According to DFT-r2SCAN, rhombohedral Ba3MoO6 (R-3, no. 148) has a cell volume per atom of 18.4 A^3/atom.
According to DFT-r2SCAN, hexagonal Ti (titanium) (P6/mmm, no. 191) (uniaxially strained by -0.5% along [0001]) has a cell volume per atom of 17.0 A^3/atom. Experiment gives unstrained Ti (P63/mmc) a volume of 17.66 Å³/atom (diffraction).
At the DFT-HSE06 level, orthorhombic Hf3Ti2In3 (Immm, no. 71) shows a cell volume per atom of 20.5 A^3/atom.
According to DFT-r2SCAN, cubic Ca6YS8 (Fm-3m, no. 225) has a cell volume per atom of 24.5 A^3/atom.
At the DFT-PBEsol level, monoclinic B4As3P (Cm, no. 8) shows a cell volume per atom of 13.0 A^3/atom.
According to DFT-r2SCAN, rhombohedral BaPdZn2 (R3m, no. 160) has a cell volume per atom of 24.3 A^3/atom.
At the r2SCAN+rVV10 level, tetragonal Rb2OsO2Br4 (I4/mmm, no. 139) shows a cell volume per atom of 28.2 A^3/atom.
At the DFT-r2SCAN level, Tc3Pd (P63/mmc) shows a cell volume per atom of 14.3 A^3/atom.